MnI2 (Pnnm) by r²SCAN+U → formation energy -0.80 eV per atom; vs lab value: MnI2 (P-3m1): formation enthalpy = -0.853 eV/atom (298 K)
CaNi2P2 (#139), constrained to the LaNi2P2 lattice by PBE → density of states within about 0.2 eV of the Fermi level 0.476 states/eV per atom
zincblende AgI by LDA → volume 32.0 Å³ per atom; vs lab value: volume = 34.31 Å³/atom (diffraction)
MoGeC2 (#160) by PBEsol → elastic constant C13 106.8 GPa, elastic constant C33 402.9 GPa, elastic constant C44 58.84 GPa, Drude plasma energy (mean over directions) 3.153 eV, Drude plasma energy (in the basal plane) 3.586 eV, Drude plasma energy (along c) 2.024 eV